Computed values

Q: What does a hybrid's calculation of manganese's light (HSE06 ΔSCF on r2SCAN+U's structure, scaled to measurement) give for CaGa$_{2}$O$_{4}$ in Pna2$_{1}$?
A: The energy of Mn²⁺'s emission is 2.179 eV.

Q: What does r2SCAN give for ScNi$_{2}$Pd in P4/mmm?
A: The permittivity at 633 nm (ε1) is 5.7 and the permittivity at 633 nm (ε2) is 36.

Task: estimate the r2SCAN result for MgPdAuZn in F$\bar{4}$3m.
Answer: elastic constant (C11) 129 GPa, elastic constant (C12) 119 GPa and elastic constant (C44) 65.4 GPa

Task: estimate the r2SCAN result for YW$_{2}$Si$_{2}$ in I4/mmm.
Answer: density 9.72 g/cm³

Task: estimate the r2SCAN+U result for NiMn$_{2}$Ti$_{3}$(PO$_{4}$)$_{6}$ in R3 (remark: without LO-TO splitting).
Answer: highest zone-center phonon frequency 1263 cm⁻¹

Task: estimate the r2SCAN result for Zr$_{2}$Mn$_{3}$Ru in P6$_{3}$/mmc.
Answer: states at the Fermi level 0.92 per eV per atom

Q: What does r2SCAN give for a (110)-oriented quaternary Heusler CrFeCoGa surface in F$\bar{4}$3m (CrFeCoGa-terminated, with CrFeCoGa beneath)?
A: The moment within spheres of topmost atoms (Cr) is 2.93 μB, the moment within spheres of topmost atoms (Fe) is 2.82 μB and the moment within spheres of topmost atoms (Co) is 1.56 μB.

Q: What does r2SCAN+U give for MnCrGeO6 in P42nm?
A: The rms displacement along one axis at 0 K (Mn) is 0.033 Å, the rms displacement along one axis at 0 K (Cr) is 0.034 Å, the rms displacement along one axis at 0 K (Ge) is 0.033 Å and the rms displacement along one axis at 0 K (O) is 0.050 Å.

Task: estimate the r2SCAN+rVV10 result for C2/m Ni$_{3}$Sn$_{4}$(100) on I$\bar{4}$2m copper zinc germanium sulfide (001).
Answer: shortest distance across 2.13 Å

Task: estimate the r2SCAN+U result for BaAu$_{2}$O$_{4}$ in I4$_{1}$/a.
Answer: shear modulus 34 GPa and Young's modulus 92 GPa

Task: estimate the r2SCAN result for Ba$_{2}$CaWO$_{6}$ in Fm$\bar{3}$m.
Answer: theoretical smallest direct gap 3.288 eV
As measured, Ba2CaWO6 (I4/m) has an optical gap of 3.6 eV (at room temperature, from the onset of optical absorption).

Task: estimate the HSE06 result for Ba$_{3}$In$_{2}$O$_{6}$ in I4/mmm (-1% biaxial strain in the (110) plane).
Answer: theoretical band gap 2.1 eV
In experiments on unstrained Ba3In2O6 (tetragonal, I4/mmm), the band gap is 2.8 eV (powder).

Task: estimate the HSE06 result for Ba2AgHfSe5 in Cmc21.
Answer: theoretical band gap 0.0 eV

Q: What does r2SCAN+U give for LiV$_{2}$F$_{6}$ in P321?
A: The shear modulus is 34 GPa and the Young's modulus is 90 GPa.

Task: estimate the r2SCAN with HSE06 band edges result for As-site Sn in Ta$_{4}$Co$_{5}$As$_{5}$ in I$\bar{4}$ (site 8g at 0.09 0.21 0.75) (remark: further charges may be stable).
Answer: unpaired electrons (charge 0) 1 and unpaired electrons (charge -1) 0.00

Task: estimate the r2SCAN result for SrRhP in P213.
Answer: electrons per atom (filled shells, Rh 4d) 8.6, band centre from the Fermi level (filled shells, Rh 4d) -2.66 eV, electrons per atom (filled shells, P 3p) 3.9 and band centre from the Fermi level (filled shells, P 3p) -3.73 eV

Q: What does r2SCAN give for amorphous Sn55In35Ga10 oxide (remark: a learned potential made the glass)?
A: The static dielectric constant is 14.745.

Task: estimate the r2SCAN result for In$_{2}$MnMgF$_{6}$ in Fm$\bar{3}$m (remark: without LO-TO splitting).
Answer: highest zone-center phonon frequency 464 cm⁻¹

Task: estimate the r2SCAN result for Zr$_{3}$VCo$_{8}$ in R3m.
Answer: net magnetic moment 0.9 μB per atom

Q: What does r2SCAN give for CrMnRu2 in Amm2?
A: The states at the Fermi level is 0.67 per eV per atom.

Task: estimate the r2SCAN result for CoNi in Pnma.
Answer: net magnetic moment 1.3 μB per atom
Experimentally, CoNi (Fm-3m) has a saturation moment per atom of 1.2 μB (extrapolated to 0 K and infinite field, magnetic induction).

Q: What does HSE06 give for a random substitutional alloy of Zn$_{0.75}$Cd$_{0.25}$S in P6$_{3}$mc?
A: The theoretical band gap with spin-orbit coupling is 3.03 eV and the theoretical gap bowing is 0.74 eV.
Experimentally, Cd0.25Zn0.75S (alloy, P63mc) has a band gap of 3.2 eV (film, optical absorption).

Q: What does r2SCAN+rVV10 give for a vertical tungsten sulfoselenide/ZrSeS heterostructure of monolayers?
A: The binding energy is 15.48 meV/Å², the spacing is 3.325 Å and the interface dipole is -0.039 eV.

Q: What does r2SCAN+rVV10 shifted to the HSE06 gap give for CaIn2As2 in P63/mmc?
A: The refractive index at 589 nm (across c) is 3.91 and the refractive index at 589 nm (along c) is 4.09.